Computed values

CuGeSe$_3$ (C2/m, no. 12) by r2SCAN+rVV10 => magnitude of the Ge quadrupole coupling constant 7.66 MHz, maximum germanium nuclear quadrupole resonance (NQR) frequency 1.27 MHz
MgTiZn (P4/nmm, no. 129) by LDA => N(E) within ~0.2 eV of E$_F$ 0.702 states/eV per atom
Ag$_2$TeS$_3$ (Cmc2$_1$, no. 36), (100) slab, S-terminated, with Ag beneath by r2SCAN+rVV10 => average surface stress (f$_{xx}$ + f$_{yy}$)/2 (positive in tension) -0.4 N/m
Ca$_2$Rh$_4$SnSb$_3$ (P-4m2, no. 115) by r2SCAN => zz component of the Ca electric-field-gradient tensor in its principal axis system 0.81 ×10²¹ V/m², calcium electric field gradient (EFG) asymmetry parameter 0.51, magnitude of the Ca quadrupole coupling constant 0.800 MHz, maximum calcium nuclear quadrupole resonance (NQR) frequency 0.167 MHz, zz component of the Sn electric-field-gradient tensor in its principal axis system -14.2 ×10²¹ V/m², tin electric field gradient (EFG) asymmetry parameter 0.00
LaMgIrZn$_2$ (Imm2, no. 44) by r2SCAN => width of the photon-energy range with hyperbolic dispersion 0.00 eV, avg. Im ε$_{inter}$ for λ from 800 to 2500 nm 50
Sc2ZrTiO (P4/mmm) by r2SCAN => ε′(633 nm) -1.7, imaginary permittivity ε″ at 633 nm 18
orthorhombic WP$_2$, (100)-plane biaxial strain: +2%, cell clamped out of plane by r2SCAN (remark: without LO-TO splitting) => highest Γ-point phonon frequency 511 cm-1; vs lab value: unstrained WP2 (Cmc21): highest zone-centre phonon 550 cm⁻¹ (single crystal, Raman scattering)
Pt$_4$AuCu (P4/mmm, no. 123), (110) slab, film 7.8 angstroms in thickness by vdW-DF3-opt2 (remark: doubtful: it includes the strain energy of another functional's geometry) => E$_{surf}$ 2.01 J/m²
Nb$_3$Ni$_3$Rh$_2$ (Pmmm, no. 47) by r2SCAN => Nb 4d PDOS at E$_F$ (states/eV/Nb atom) 0.87, Ni 3d PDOS at E$_F$ (states/eV/Ni atom) 0.71, Rh 4d PDOS at E$_F$ (states/eV/Rh atom) 0.59
Ga$_2$SnTe (I-42d, no. 122) by r2SCAN+SOC (remark: doubtful: it includes the strain energy of another functional's geometry) => formation energy -0.18 eV/atom
LaYMgGa (F-43m, no. 216) by r2SCAN => reflectance dip wavelength 420 nm, reflectance R(λ$_{dip}$) 56 %
Mg2AlCr3S8 (R-3m) by DFT (HSE06) => HSE06 generalized Kohn–Sham gap underlying the G₀W₀ calculation 2.85 eV
Mg$_3$CoRh$_2$Sn$_3$ (P-62m, no. 189) by r2SCAN => imaginary dielectric function ε$_2$ (interband only) at 3 eV 13, imaginary dielectric function ε$_2$ (interband only) at 5 eV 8.5
Ti2Fe3IrSi2 (Pn-3m), double counting: fixed, bands: r2scan, kelvin: 600 by r2SCAN+DMFT at 600 K with a fixed double counting, paramagnetic => paramagnetic DMFT band gap 0.0 eV, largest long-lived local moment along one axis in paramagnetic DMFT 0.48 μB, largest instantaneous local magnetic moment along one axis from DMFT 1.64 μB
AlB$_3$P$_2$As$_2$ (P3m1, no. 156), +2% (0001) biaxial strain by LDA => cell volume per atom 14.6 A^3/atom
ScAlSe3 (Ama2) by r2SCAN + spin-orbit coupling => n$_i$(900 K) 3.1e+15 cm⁻³